| formula | symmetry | measured | method | remark | result |
|---|---|---|---|---|---|
| hexagonal Al3AuTi2 | P63/mmc | - | DFT-r2SCAN | - | average partial charge on titanium by Bader partitioning 1.05 e; average partial charge on gold by Bader partitioning -3.49 e; average partial charge on aluminum by Bader partitioning 0.46 e |
| ScRh2Sn2 | Pmmn | - | DFT-r2SCAN | metallic, and in good metals electrons carry most of the heat | bulk/shear modulus ratio 2.29; longitudinal wave velocity 4.94 km s⁻¹; transverse wave speed cT 2.60 km s⁻¹; average sound velocity 2.90 km s⁻¹; Debye temperature TD 323 K; glass limit of κ_lat 0.79 W/m-K |
| orthorhombic NiB | Cmcm | formation enthalpy -46 kJ/mol (quoted from thermochemical reference data) | HSE06+D3 | - | ΔEf -0.29 eV/atom |
| Y5Ga2Al | I4/mcm | - | DFT-r2SCAN | - | interstitial electron count per f.u. 0.04 |